DFT results

BeZnSe2 in I-42d was studied in PET-OMAD-S (machine-learned potential), where its volume equals 19.4 Å³/atom.
Within r2SCAN+rVV10, CsLaTe2 in R-3m is found to have a volume of 42.9 Å³/atom.
Within r2SCAN+rVV10, monoclinic potassium promethium dysprosium selenide (K2PmDySe4) in P2/m, #10 is found to have a volume of 29.2 Å³/atom.
cubic indium aluminum sulfide (InAlS3) in Pm-3m, #221 was studied in r²SCAN, where its volume equals 20.1 Å³/atom.
Within r2SCAN+rVV10, AgSbSCl2 in Cmcm is found to have a volume of 23.4 Å³/atom.
Within GGA-PBEsol, rhombohedral CsRbBr2Cl4 in R-3m, #166 ((1+1) SL) is found to have a volume of 30.8 Å³/atom.
Within r²SCAN, LaW2N3 in C2/m is found to have a volume of 12.5 Å³/atom.
Within r2SCAN+rVV10, rhombohedral potassium cerium yttrium telluride (K4CeY3Te8) in R-3m, #166 is found to have a volume of 35.6 Å³/atom.
Within GGA-PBEsol, cubic cobalt gallium boride (Co21Ga2B6) in Fm-3m, #225 (at 4 GPa) is found to have a volume of 9.4 Å³/atom.
Within r²SCAN, LiAg3Ir2O6 in C2/m is found to have a volume of 12.7 Å³/atom. Experimentally, it has a volume of 12.60 Å³/atom (298 K, diffraction).
Tb2Ir2Ge in C2/c was studied in r²SCAN, where its volume equals 20.1 Å³/atom.
Within GGA-PBEsol, orthorhombic CrSb2 (chromium diantimonide) in Pnn2, #34 is found to have a volume of 21.9 Å³/atom. Experimentally, CrSb2 (Pnnm) has a volume of 22.59 Å³/atom (diffraction).
orthorhombic lithium plutonium oxide (LiPuO3) in Pnma, #62 was studied in r²SCAN, where its volume equals 12.6 Å³/atom.
orthorhombic indium aluminum antimonide (In5AlSb6) in Pmm2, #25 was studied in PET-OMAD-S (machine-learned potential), where its volume equals 33.6 Å³/atom.
Within HSE, triclinic Ca16PN8F7 in P-1, #2 is found to have a volume of 16.2 Å³/atom.
Within rev-vdW-DF2, monoclinic Al6Te7Se in Pm, #6 (at 1.5 GPa) is found to have a volume of 25.4 Å³/atom.
Within CHGNet 0.3.0 (machine-learned potential), monoclinic B6As5Sb in Cm, #8 (under biaxial strain of -1% in the (001) plane) is found to have a volume of 14.7 Å³/atom.
Within r²SCAN, rhombohedral intermetallic Pm2Mg3Hg3 in R3m, #160 is found to have a volume of 23.9 Å³/atom.
trigonal magnesium niobium oxide (Mg3Nb6O11) in P-3m1, #164 (under biaxial strain of -1.5% in the (0001) plane) was studied in MACE-MPA-0 (machine-learned potential), where its volume equals 12.1 Å³/atom. Experimentally, unstrained Mg3Nb6O11 (P-3m1) has a volume of 11.80 Å³/atom (diffraction).
Within r²SCAN, orthorhombic Co3SiN4 in Pmn2_1, #31 is found to have a volume of 10.2 Å³/atom.
wurtzite CdS in P63mc (+1% biaxial strain in the (11-20) plane) was studied in r²SCAN, where its volume equals 25.7 Å³/atom. As measured, unstrained CdS (P63mc) has a volume of 25.12 Å³/atom (diffraction).
Within GGA-PBEsol, trigonal intermetallic NiCo2Sn2 in P3m1, #156 is found to have a volume of 14.9 Å³/atom.
Within r²SCAN, orthorhombic intermetallic Sc2CuGa3 in Pmm2, #25 is found to have a volume of 17.0 Å³/atom.
Within r2SCAN+U+rVV10, triclinic potassium strontium iron iodide (KSrFe2I8) in P1, #1 is found to have a volume of 40.8 Å³/atom.